GdBi$_2$O$_4$I (space group P4/mmm, No. 123) | r2SCAN | entropy of lattice vibrations at 50 K: 33.6 J/(mol K) | entropy of lattice vibrations at 100 K: 87.2 J/(mol K) | entropy of lattice vibrations at 200 K: 173.6 J/(mol K) | entropy of lattice vibrations at 298 K: 239.2 J/(mol K) | entropy of lattice vibrations at 600 K: 368.0 J/(mol K) | entropy of lattice vibrations at 1000 K: 467.2 J/(mol K)
GaPO$_4$ (space group C222$_1$, No. 20) | r2SCAN | lowest zone-center optical phonon frequency (negative if imaginary): 68.75 cm-1 | average linear CTE at 300 K: 15.58 10⁻⁶/K | Grüneisen parameter at 300 K: 0.457 | molar heat capacity at constant pressure and 300 K: 96.36 J/(mol K) | third-law entropy at 298.15 K: 105.18 J/(mol K) [observed: GaPO4 (P3121): standard entropy = 105 J/(mol K) (298 K); GaPO4 (alpha-quartz type, P3121): heat capacity = 92.4 J/(mol K) (single crystal, 298 K); GaPO4 (high-cristobalite, F-43m): linear thermal expansion coefficient = 7.17 10⁻⁶/K (powder, above the low-high cristobalite transition, high-temperature XRD)]
NbSiC$_2$ (space group P6$_3$mc, No. 186) | PBEsol+DMFT | electronic specific-heat coefficient γ: 4.428 mJ/(mol K²)
Na$_2$UTeO$_7$ (space group Ama2, No. 40) | r2SCAN | C$_V$ at 50 K: 42 J/(mol K) | C$_V$ at 100 K: 102 J/(mol K) | C$_V$ at 200 K: 177 J/(mol K) | C$_V$ at 298 K: 214 J/(mol K) | C$_V$ at 600 K: 255 J/(mol K) | C$_V$ at 1000 K: 267 J/(mol K)
HgRh$_2$S$_4$ (space group Fd$\bar{3}$m, No. 227) | r2SCAN, harmonic | r2SCAN ratio of the top to the bottom of the first phonon gap (1 if gapless): 1.07 | phonon zero-point energy computed with the r2SCAN functional: 44.6 meV per atom | lattice vibrational entropy (r2SCAN, T = 298 K): 189.7 J/(mol K)
LiBaF3 (space group Pm-3m) | r2SCAN, harmonic, at constant volume | harmonic phonon specific heat C$_{ph}$ at 298 K using the r2SCAN functional: 109.0 J/(mol K)
Co$_3$Sn$_2$:Pt (5 Pt_Co per 12 Co sites) | r2SCAN (remark: it fails the test of stability) | volume change on formation from the elements: -9.77 % | heat of formation: -0.233 eV/atom | reaction energy for formation from competing phases: 0.13 eV/atom
amorphous SiAlON (21.1 at.% Si, 15.9 at.% Al, 56.7 at.% O and 6.3 at.% N) | r2SCAN+rVV10 (remark: a learned potential made the glass) | lattice vibrational entropy at 300 K: 1.60 k_B per atom | zero point energy E$_{ZP}$: 99.9 meV per atom
CoPtCu$_{10}$ (space group C2/m, No. 12) | PBEsol+DMFT | electronic specific-heat coefficient γ: 52.48 mJ/(mol K²)
Bi (space group I4/mmm, No. 139) | r2SCAN+rVV10 | energy above the ground-state hull: 79 meV per atom | atomization energy per atom: 2.47 eV per atom | DOS at the Fermi level: 0.48 per eV per atom | unenhanced Sommerfeld coefficient γ: 1.14 mJ/(mol K²) | ρ$_{calc}$: 10.35 g cm⁻³ | energy of formation including the spin-orbit interaction: 0.082 eV per atom [observed: Bi (R-3m): cohesive energy = 209.6 kJ/mol (sublimation enthalpy to atoms), Sommerfeld coefficient = 0.008 mJ/(mol K²), density = 9.747 g/cm³ (at STP)]
Ba$_5$PdAu$_2$N (space group Cmc2$_1$, No. 36) | r2SCAN | energy above the ground-state hull: 64 meV per atom | atomization energy per atom: 3.50 eV per atom | DOS at the Fermi level: 0.60 per eV per atom | unenhanced Sommerfeld coefficient γ: 12.78 mJ/(mol K²) | ρ$_{calc}$: 6.54 g cm⁻³ | energy of formation including the spin-orbit interaction: -0.609 eV per atom
Ba$_8$RhPd$_5$ (space group I$\bar{4}$, No. 82) | r2SCAN | energy above the ground-state hull: 33 meV per atom | atomization energy per atom: 3.47 eV per atom | DOS at the Fermi level: 0.61 per eV per atom | unenhanced Sommerfeld coefficient γ: 20.0 mJ/(mol K²) | ρ$_{calc}$: 6.21 g cm⁻³
Ti$_{12}$CuIn$_3$ (space group P4/mmm, No. 123) | r2SCAN | energy above the ground-state hull: 41 meV per atom | atomization energy per atom: 4.33 eV per atom | DOS at the Fermi level: 0.70 per eV per atom | unenhanced Sommerfeld coefficient γ: 26.4 mJ/(mol K²) | ρ$_{calc}$: 5.73 g cm⁻³
Ba$_3$La(BO$_3$)$_3$ (space group R$\bar{3}$, No. 148) | r2SCAN, harmonic, at constant volume | harmonic phonon specific heat C$_{ph}$ at 298 K using the r2SCAN functional: 282 J/(mol K)
AgSbTe$_2$ (space group R$\bar{3}$m, No. 166) | PET-OMAD-S (machine-learned potential) | lowest zone-center optical phonon frequency (negative if imaginary): 76.94 cm-1 | average linear CTE at 300 K: 26.92 10⁻⁶/K | Grüneisen parameter at 300 K: 2.858 | molar heat capacity at constant pressure and 300 K: 105.12 J/(mol K) | third-law entropy at 298.15 K: 197.80 J/(mol K) [observed: AgSbTe2 (Fm-3m): standard entropy = 204.6 J/(mol K) (298 K, EMF); AgSbTe2 (alloy, Fm-3m): Grüneisen parameter = 2.05 (300 K, thermodynamic); AgSbTe2 (disordered rock salt, Fm-3m): heat capacity = 105 J/(mol K) (ceramic, 295 K, differential scanning calorimetry)]
Y$_3$PtTe (space group P2$_1$/m, No. 11) | r2SCAN+rVV10 | energy above the ground-state hull: 83 meV per atom | atomization energy per atom: 5.48 eV per atom | DOS at the Fermi level: 0.65 per eV per atom | unenhanced Sommerfeld coefficient γ: 7.65 mJ/(mol K²) | ρ$_{calc}$: 7.16 g cm⁻³ | energy of formation including the spin-orbit interaction: -1.143 eV per atom
amorphous W$_3$Zr$_2$ | r2SCAN (remark: a learned potential made the glass) | lattice vibrational entropy at 300 K: 4.63 k_B per atom | zero point energy E$_{ZP}$: 25.3 meV per atom
Cs3Tb2US6 (space group C2/m) | r2SCAN+rVV10 | energy above the ground-state hull: 6 meV per atom | DOS at the Fermi level: 0.14 per eV per atom | unenhanced Sommerfeld coefficient γ: 4.0 mJ/(mol K²) | ρ$_{calc}$: 5.40 g cm⁻³ | μ$_{net}$ without 4f moments: 3 μB per formula unit | energy of formation including the spin-orbit interaction: -2.012 eV per atom
PtAlCrO6 (space group P42nm) | r2SCAN | energy above the ground-state hull: 21 meV per atom | atomization energy per atom: 5.16 eV per atom | DOS at the Fermi level: 0.09 per eV per atom | unenhanced Sommerfeld coefficient γ: 1.89 mJ/(mol K²) | ρ$_{calc}$: 7.07 g cm⁻³ | energy of formation including the spin-orbit interaction: -1.862 eV per atom
Rb2AgPbF6 (space group I4/m) | r2SCAN | energy above the ground-state hull: 26 meV per atom | atomization energy per atom: 3.61 eV per atom | DOS at the Fermi level: 0.16 per eV per atom | unenhanced Sommerfeld coefficient γ: 3.8 mJ/(mol K²) | ρ$_{calc}$: 5.36 g cm⁻³ | energy of formation including the spin-orbit interaction: -2.331 eV per atom
CaIn4Ga2 (space group P4/nbm) | r2SCAN | atomization energy per atom: 2.75 eV per atom | DOS at the Fermi level: 0.29 per eV per atom | unenhanced Sommerfeld coefficient γ: 4.83 mJ/(mol K²) | ρ$_{calc}$: 6.16 g cm⁻³
Zr$_4$NiRu (space group I422, No. 97) | r2SCAN | energy above the ground-state hull: 53 meV per atom | atomization energy per atom: 5.96 eV per atom | DOS at the Fermi level: 1.29 per eV per atom | unenhanced Sommerfeld coefficient γ: 18.30 mJ/(mol K²) | ρ$_{calc}$: 7.52 g cm⁻³
HfIr (space group Cmcm) | r2SCAN | energy above the ground-state hull: 0.0 meV per atom | atomization energy per atom: 7.80 eV per atom | DOS at the Fermi level: 0.31 per eV per atom | unenhanced Sommerfeld coefficient γ: 1.46 mJ/(mol K²) | ρ$_{calc}$: 17.26 g cm⁻³ | energy of formation including the spin-orbit interaction: -1.051 eV per atom [observed: HfIr (phase not stated): formation enthalpy = -196.1 kJ/mol (crystal structure not reported)]
YNiRhB$_2$C (space group I$\bar{4}$m2, No. 119) | r2SCAN | energy above the ground-state hull: 0.0 meV per atom | atomization energy per atom: 6.37 eV per atom | DOS at the Fermi level: 0.18 per eV per atom | unenhanced Sommerfeld coefficient γ: 2.58 mJ/(mol K²) | ρ$_{calc}$: 6.86 g cm⁻³